HSE06+D3 predicts that LiNiPO4 (Pnma) (remark: D3 may have made this false) has a heat of formation of -2.3 eV per atom.
r2SCAN+rVV10 gives Y4GaTe2Se (P2/m) a heat of formation of -1.5 eV per atom.
DFT-r2SCAN predicts that Pd3Pt3BBi2 (P-62m) has a heat of formation of -0.1 eV per atom.
r2SCAN+rVV10 predicts that AgPtCl6 (C2/c) has a heat of formation of -0.6 eV per atom.
DFT-r2SCAN predicts that TiAl2 (I41/amd) has a heat of formation of -0.5 eV per atom.
BLYP gives tetragonal spinel LiZnNbO4 (P4322) a heat of formation of -2.4 eV per atom.
r2SCAN+rVV10 gives C12H8N2O6S (Pmn21) a heat of formation of -0.1 eV per atom.
DFT-PBEsol gives B11 TiAg (P4/nmm) a heat of formation of -0.1 eV per atom. In the lab, it shows a formation enthalpy of -3.199 kJ/mol (powder, direct synthesis calorimetry).
mBEEF gives Ni4IrPdGe2 (P-4m2) (remark: doubtful: it includes the strain energy of another functional's geometry) a heat of formation of -0.3 eV per atom.
DFT-r2SCAN gives K2LiZnF6 (Fm-3m) a heat of formation of -2.7 eV per atom.
r2SCAN+rVV10 predicts that AgSb2Se6 (P-31m) has a heat of formation of -0.1 eV per atom.
DFT-r2SCAN predicts that Cs3AgO (Pm-3m) has a heat of formation of -0.6 eV per atom.
DFT-r2SCAN gives HgScAlSe2Te2 (C2) a heat of formation of -0.8 eV per atom.
rev-vdW-DF2 predicts that Pd6Au5Ag (P2/m) (remark: doubtful: it includes the strain energy of another functional's geometry) has a heat of formation of -0.1 eV per atom.
PET-OMat-S (machine-learned potential) predicts that Hg4S3Se (Pmn21) has a heat of formation of -0.1 eV per atom.
vdW-DF-cx gives RuNi6Cu (P4/mmm) (remark: doubtful: it includes the strain energy of another functional's geometry) a heat of formation of 0.1 eV per atom.